A substitutional silicon impurity at the aluminum site in cubic double perovskite AlNbO6Sr2 was studied in r2SCAN with HSE06 band edges (remark: further charges may be stable), where its emission width at 300 K (hole capture at charge 0) equals 0.65 eV.
Within SevenNet-l3i5 (machine-learned potential), SrCuIn2Ge in I4mm is found to have a formation energy of -0.33 eV/atom.
Y4SnTeSe2 in P2/m was studied in r2SCAN+rVV10 (remark: metallic, and in good metals electrons carry most of the heat), where its bulk over shear modulus equals 1.68, its longitudinal sound speed equals 4.63 km/s, its transverse sound speed equals 2.67 km/s, its mean sound speed equals 2.96 km/s, its Debye temperature equals 295 K and its minimum lattice thermal conductivity equals 0.62 W/(m K).
the Zn-Ta-In compound ZnTa4In5 in P4/mmm, No. 123 was studied in r2SCAN, where its formation energy equals 0.18 eV/atom.
Within r2SCAN with HSE06 band edges, aluminum on the lithium site in spodumene (AlLiO6Si2) is found to have a transition level above valence band (+2/+1) of 5.36 eV, a transition level below conduction band (+2/+1) of 2.18 eV, a transition level above valence band (+1/0) of 5.63 eV, a transition level below conduction band (+1/0) of 1.91 eV, a transition level above valence band (0/-2) of 6.39 eV and a transition level below conduction band (0/-2) of 1.15 eV.
the magnesium platinum tin phosphide MgPt7Sn2P2 in I4/mmm, No. 139 was studied in r2SCAN, where its volume equals 18.3 Å³/atom.
the tungsten molybdenum telluride WMoTe4 in Cmm2, No. 35 was studied in r2SCAN+rVV10 (remark: elastically unstable), where its density equals 8.31 g/cm³.
NiCu4Al5 in C2/m was studied in r2SCAN, where its mean interband ε2 from 800 to 2500 nm equals 21.
Within phonons at Γ and the response to a field (r2SCAN), FeSi-type OsSi in P2_13, No. 198 (temperature: 600, bands: hse06, carriers: holes, doping: 19) is found to have a static permittivity, as AMSET was given it of 33.0 and a polar phonon's effective energy of 50 meV.
Within r2SCAN+U, AsMnO6Sr in P312, No. 149 (remark: metallic, and in good metals electrons carry most of the heat) is found to have a bulk over shear modulus of 2.63, a longitudinal sound speed of 6.15 km/s, a transverse sound speed of 3.09 km/s, a mean sound speed of 3.46 km/s, a Debye temperature of 443 K and a minimum lattice thermal conductivity of 1.3 W/(m K).
Within r2SCAN+rVV10, a cubic YIr2 (110)/chalcopyrite ZnSnSb2 (110) stack is found to have a shortest distance across of 2.52 Å and an interface dipole of 0.28 eV.
Within PET-MAD-S 1.6 (machine-learned potential), As4Ga4InN in R3m, No. 160 is found to have a formation energy of -0.34 eV/atom.
Within r2SCAN+U, the lanthanum copper palladium oxide La2CuPdO6 in P2_1/c, No. 14 is found to have a largest spin moment within a sphere of 0.66 μB and a best other order less best altermagnet of -11 meV per magnetic atom.
Conduction electrons in AlB2LaO6 in R-3, No. 148 was studied in r2SCAN + SOC (remark: The electrons are so heavy that they may hop rather than move in bands, which the calculation assumes), where its Seebeck coefficient at 600 K (doping 1e+18 per cm³) equals -790 μV/K, its Seebeck coefficient at 600 K (doping 1e+19 per cm³) equals -591 μV/K, its Seebeck coefficient at 600 K (doping 1e+20 per cm³) equals -393 μV/K and its Seebeck coefficient at 600 K (doping 1e+21 per cm³) equals -194 μV/K.
Within r2SCAN, the Sr-Ca-Al compound SrCaAl in C2/m, No. 12 is found to have an elastic constant (C11) of 37.8 GPa, an elastic constant (C12) of 13.4 GPa, an elastic constant (C13) of 12.0 GPa, an elastic constant (C22) of 54.2 GPa, an elastic constant (C23) of 13.5 GPa and an elastic constant (C33) of 39.0 GPa.
Within r2SCAN+rVV10, the sodium silver zinc bromide NaAgZn2Br6 in C2/c, No. 15 is found to have a volume of 27.7 Å³/atom.
Within PBEsol, RuCuAl2 in P63mc is found to have a shear modulus (Hill average) of 55.76 GPa, a Young's modulus (Hill average) of 148.6 GPa, an elastic constant C11 of 255.3 GPa, an elastic constant C12 of 101.7 GPa, an elastic constant C13 of 90.59 GPa and an elastic constant C33 of 253.0 GPa.
Within r2SCAN+rVV10, the (110) surface of C6H6O8N4F4 in P2_1/c, No. 14 is found to have a surface energy of 0.20 J/m2.
amorphous ZrAlOx (Zr:Al = 84:16) was studied in r2SCAN+rVV10 (remark: a learned potential made the glass; this method failed its lab check; its conductivities tend to be low), where its Allen-Feldman thermal conductivity at 300 K equals 1.04 W/(m K) and its thermal diffusivity at 300 K equals 0.416 mm²/s.
HfS4Se4Sn3 in Pm, No. 6 was studied in rev-vdW-DF2, where its volume equals 24.7 Å³/atom.
Holes in SrCaSn in Pnma was studied in HSE06 + SOC, where its highest power factor over relaxation time (300 K) equals 4.9 ×10¹⁰ W/(m K² s), its highest power factor over relaxation time (600 K) equals 11 ×10¹⁰ W/(m K² s) and its highest power factor over relaxation time (900 K) equals 16 ×10¹⁰ W/(m K² s).
fluorite CdF2 (300 K) was studied in r2SCAN, where its frequency below which heat is carried in 100 nm grains (50%) equals 109 cm-1 and its frequency below which heat is carried in 100 nm grains (90%) equals 271 cm-1.
The dilute limit of Cr doping in B2 RhY was studied in r2SCAN, where its heat of solution of Cr equals 0.80 eV, its heat of solution of Cr at saturation equals 0.80 eV, its change of volume by one atom of Cr equals 5.6 Å³ and its binding energy of Cr with a vacancy equals -0.28 eV.
NiSc/a-HfSiO4 was studied in r2SCAN (remark: a learned potential made the glass; this method failed a lab check: effective work function on HfO₂), where its effective work function equals 3.752 eV.
Bi6MgO20P4 in P-1, No. 2 was studied in HSE06, where its computed least direct gap equals 4.86 eV, its computed band gap with spin-orbit coupling equals 4.26 eV and its computed least direct gap with spin-orbit coupling equals 4.38 eV.
C2P4O4S4F4 in P2/c was studied in r2SCAN+rVV10, where its volume equals 17.8 Å³/atom. As measured, it has a volume of 18.42 Å³/atom (178 K, diffraction).
Within r2SCAN+U, the gallium vanadium oxide Ga4V2O9 in P-3c1, No. 165 is found to have a computed Kane energy of the transition across the least direct gap of 0.00 eV, a computed height of the onset of absorption above the band gap of 1.24 eV, a birefringence at 589 nm of 0.087 and a refractive index at 589 nm of 2.20.
Within r2SCAN, β-HNi is found to have a states at the Fermi level of 0.37 per eV per atom.
the V-Co compound V11Co in Immm, No. 71 (+1.2% [001] uniaxial strain) was studied in HSE06, where its density of states within about 0.4 eV of the Fermi level equals 0.889 states/eV per atom, its energy relative to the unstrained cell equals 0.801 meV/atom and its uniaxial stress, positive in tension equals 1.737 GPa.
Within r2SCAN with HSE06 band edges, interstitial scandium in zircon-type O4ScV in I4_1/amd, No. 141 (under the most favorable growth conditions for the defect) (remark: further charges may be stable) is found to have a formation energy with Fermi level at valence band top (charge +3) of -5.25 eV and a formation energy with Fermi level at valence band top (charge +2) of -2.48 eV.
the zirconium nitride Zr3N2 in Immm, No. 71 was studied in r2SCAN, where its bulk modulus equals 193 GPa.
Within r2SCAN, Ag3(SO4)F in P-43m is found to have a bulk over shear modulus of 10.1, a longitudinal sound speed of 3.78 km/s, a transverse sound speed of 1.12 km/s, a mean sound speed of 1.28 km/s, a Debye temperature of 158 K and a minimum lattice thermal conductivity of 0.58 W/(m K).